Calculated properties

compound, space group, theory, remark, result, lab value
LiIn2TiCl6 (lithium indium titanium chloride), "P-1, No. 2", r2SCAN+U, -, antiferromagnetic ordering temperature 2.2 K; TMF 3.1 K; Weiss temperature -3.2 K; width of the magnon spectrum 1.7 meV; largest spin-wave velocity 1.3 km/s; minimum magnon velocity v_min 0.48 km/s, -
Ca2CrTaO6 (calcium chromium tantalum oxide), "I4/m, No. 87", r2SCAN+U, -, antiferromagnetic ordering temperature 31 K; TMF 46 K; Weiss temperature -86 K; width of the magnon spectrum 10 meV; largest spin-wave velocity 6.2 km/s; minimum magnon velocity v_min 2.9 km/s, -
VNiSb (vanadium nickel antimonide), "P4/nmm, No. 129", r²SCAN, "The state that began with all its spins parallel has moments of quite other sizes, and lies 131 meV per spin above this order in r2SCAN, which is far less than in the model. So its spins don't follow the model, and none of these values can be relied on", antiferromagnetic ordering temperature 868 K; TMF 1310 K; Weiss temperature -1180 K; width of the magnon spectrum 470 meV; largest spin-wave velocity 140 km/s; minimum magnon velocity v_min 71 km/s, -
Li2CoCl4 (lithium cobalt chloride), "P2/m, No. 10", r2SCAN+U, -, antiferromagnetic ordering temperature 10 K; TMF 18 K; Weiss temperature 7.6 K; width of the magnon spectrum 5.4 meV; largest spin-wave velocity 0.91 km/s; minimum magnon velocity v_min 0.35 km/s, "Li2CoCl4 (Cmmm): Néel temperature = 6.8 K (by magnetic susceptibility, on a powder)"
NbRb2I5Cl, "I4mm, No. 107", r2SCAN+rVV10, -, antiferromagnetic ordering temperature 7.9 K; TMF 19 K; Weiss temperature -19 K; width of the magnon spectrum 9.8 meV, -
K3NaVCl6, R-3c, r2SCAN+U+rVV10, -, antiferromagnetic ordering temperature 1.6 K; TMF 2.4 K; Weiss temperature -1.8 K; width of the magnon spectrum 0.45 meV; largest spin-wave velocity 0.33 km/s; minimum magnon velocity v_min 0.18 km/s, -
TiNbO4 (titanium niobium oxide), "P21/c, No. 14", r2SCAN+U, -, antiferromagnetic ordering temperature 44 K; TMF 62 K; Weiss temperature -9.1 K; width of the magnon spectrum 54 meV; largest spin-wave velocity 15 km/s; minimum magnon velocity v_min 6.6 km/s, -
EuFe2Br8 (europium iron bromide), "C2/m, No. 12", r2SCAN+U, -, antiferromagnetic ordering temperature 46 K; TMF 84 K; Weiss temperature -92 K; width of the magnon spectrum 8.9 meV; largest spin-wave velocity 3.5 km/s; minimum magnon velocity v_min 2.1 km/s, -
KOsBr6 (potassium osmium bromide), "C2/c, No. 15", r2SCAN+rVV10, -, antiferromagnetic ordering temperature 60 K; TMF 97 K; Weiss temperature -149 K; width of the magnon spectrum 21 meV; largest spin-wave velocity 14 km/s; minimum magnon velocity v_min 2.8 km/s, -
FeLa2GeO6, "P-1, No. 2", r2SCAN+U, -, antiferromagnetic ordering temperature 27 K; TMF 37 K; Weiss temperature -50 K; width of the magnon spectrum 5.8 meV; largest spin-wave velocity 3.4 km/s; minimum magnon velocity v_min 1.9 km/s, -
spinel MnCo2S4, -, r²SCAN, -, antiferromagnetic ordering temperature 250 K; TMF 285 K; Weiss temperature -150 K; width of the magnon spectrum 33 meV, -
Fr3Mn2Br7 (francium manganese bromide), "I4/mmm, No. 139", r2SCAN+U+rVV10, -, antiferromagnetic ordering temperature 39 K; TMF 79 K; Weiss temperature -107 K; width of the magnon spectrum 8.0 meV; largest spin-wave velocity 4.4 km/s, -
Y2ZnRhO6 (yttrium zinc rhodium oxide), "P21/c, No. 14", r²SCAN, -, antiferromagnetic ordering temperature 39 K; TMF 50 K; Weiss temperature -5.7 K; width of the magnon spectrum 32 meV; largest spin-wave velocity 12 km/s; minimum magnon velocity v_min 6.4 km/s, -
LaCrO4, I41/amd, r2SCAN+U, -, antiferromagnetic ordering temperature 22 K; TMF 32 K; Weiss temperature -39 K; width of the magnon spectrum 16 meV; largest spin-wave velocity 6.7 km/s, -
Sr2MnZrS5 (strontium manganese zirconium sulfide), "Cmc21, No. 36", r²SCAN, -, antiferromagnetic ordering temperature 44 K; TMF 233 K; Weiss temperature -236 K; width of the magnon spectrum 25 meV; largest spin-wave velocity 15 km/s, -
Na5Cr3F14, P21/c, r2SCAN+U, -, antiferromagnetic ordering temperature 1.7 K; TMF 5.4 K; Weiss temperature -2.7 K; width of the magnon spectrum 1.2 meV, Na5Cr3F14 (chiolite type): Curie-Weiss temperature = -32 K